We ran HSE06 on Y<sub>5</sub>ScS<sub>6</sub> in No. 12 and found that its computed bandgap is 0.00 eV. We ran HSE06 on Cs<sub>2</sub>Mg<sub>2</sub>CuAgSe<sub>4</sub> in No. 12 and found that its computed bandgap is 3.24 eV. We ran PBEsol on TaSb2 in I4/mmm and found that its computed bandgap is 0.00 eV. When TaSb2 (C2/m) is measured, the band gap is 0 eV (a metal, no gap). We ran HSE06 on RbIBr4 in C2/c and found that its computed bandgap is 2.85 eV. When Ti<sub>3</sub>VS<sub>8</sub> in No. 166 is calculated with HSE06, the computed bandgap is 0.00 eV. We ran HSE06 on Ba<sub>9</sub>TeSe<sub>2</sub> in No. 12 and found that its computed bandgap is 0.00 eV. We ran r2SCAN on Li<sub>2</sub>Pd<sub>3</sub> in No. 166 and found that its computed bandgap is 0.00 eV. When HgGa<sub>4</sub>As<sub>4</sub>S in No. 160 is calculated with G0W0 with spin-orbit coupling, the computed bandgap is 1.00 eV. When Ca<sub>2</sub>CuZn<sub>2</sub>P<sub>3</sub> in No. 194 is calculated with HSE06, the computed bandgap is 0.87 eV. We ran r2SCAN on CaSiP<sub>2</sub> in No. 122 and found that its computed bandgap is 1.65 eV. When Na<sub>3</sub>LiRuO<sub>5</sub> in No. 2 is calculated with HSE06, the computed bandgap is 1.55 eV. When Ba5In2Sb6 in Pbam is calculated with r²SCAN+rVV10, the computed bandgap is 0.20 eV. When Rb<sub>3</sub>La<sub>3</sub>PuSe<sub>8</sub> in No. 166 is calculated with r²SCAN+rVV10, the computed bandgap is 0.81 eV. When NaHg<sub>2</sub>AcF<sub>8</sub> in No. 10 is calculated with HSE06, the computed bandgap is 4.18 eV. When Sn2Ge3Se2Te3 in Imm2 (+3% uniaxial strain along [001]) is calculated with PBEsol, the computed bandgap is 0.00 eV. We ran HSE06 on LiPaTcBi in F-43m and found that its computed bandgap is 0.50 eV. We ran HSE06 on half-Heusler ZrNiSn and found that its computed bandgap is 0.59 eV. In the lab, it shows a band gap of 0.46 eV (activation of high-temperature resistivity). We ran HSE06 on Pr<sub>6</sub>RuBr<sub>10</sub> in No. 2 (remark: 4f levels left out) and found that its computed bandgap is 0.66 eV. We ran HSE06 on M'-LuTaO<sub>4</sub> and found that its computed bandgap is 5.68 eV. We ran HSE06 on Zr<sub>2</sub>Se in No. 58 and found that its computed bandgap is 0.00 eV. We ran LAK on monoclinic KAuCl4 in C2/c and found that its computed bandgap is 2.41 eV. When NbF5 in Pmc21 is calculated with HSE06, the computed bandgap is 7.13 eV. We ran HSE06 on TiSi<sub>4</sub>TaC<sub>6</sub> in No. 156 ((10-10) biaxial strain, ε<sub>∥</sub> = +2.4%, ε<sub>⊥</sub> = 0) and found that its computed bandgap is 0.00 eV. We ran PBEsol on Pb<sub>3</sub>SnSe<sub>4</sub> in No. 65 (constrained to the Ca<sub>3</sub>SnSe<sub>4</sub> lattice) and found that its computed bandgap is 0.00 eV.